Hf2TiAgC (P4/mmm) / r²SCAN / theoretical band gap with SOC: 0.00 eV
Ir3Ru3W2 (Pm) / r²SCAN / unscreened Drude plasma energy: 4.81 eV / unscreened plasma energy (minimum over polarisation directions): 4.75 eV / solar absorptivity of the opaque material: 38 % / luminous transmittance of a 10 nm thick film: 9 % / hyperbolic bandwidth: 0.00 eV / mean imaginary part of the interband dielectric function from 800 to 2500 nm: 41
ScZrMo4 (F-43m) / r²SCAN / optical absorption per unit volume of a small spherical particle in water between 400 and 700 nm: 9.6 μm²/μm³ / optical absorption per unit volume of a small spherical particle in water between 700 and 1350 nm: 3.1 μm²/μm³
Zn2Sn2SbAs3 (C2) / r²SCAN+rVV10 shifted to the HSE06 gap / theoretical absorption onset relative to the band gap: 0.13 eV / absorption threshold for vertical transitions at α = 10 μm⁻¹: 1.81 eV / absorption coefficient at 589 nm from direct transitions: 31 per μm / photovoltaic efficiency limit of a 0.5 μm film from direct optical transitions: 14.5 %
9R-BaMnO3 / r²SCAN+U / B/G: 1.74 / longitudinal sound velocity: 5.81 km/s / transverse speed of sound: 3.32 km/s / average sound velocity: 3.69 km/s / θ_Debye: 467 K / κ_min: 1.3 W/mK; vs measured: BaMnO3 (15R hexagonal perovskite, R-3m): Debye temperature = 358 K (ceramic, calorimetric, relaxation calorimetry)
Pt2Se3Tl (P-3m1), substitutional Cl impurity at the Se site / r²SCAN with HSE06 band edges / FWHM at 300 K of the luminescence from hole capture by a centre of charge 0: 0.26 eV
MgGa6 (P4/mmm) / r²SCAN / volume: 18.5 A^3/atom
Na2O8PdSe2 (P-1) / r²SCAN / E_form: -1.08 eV atom⁻¹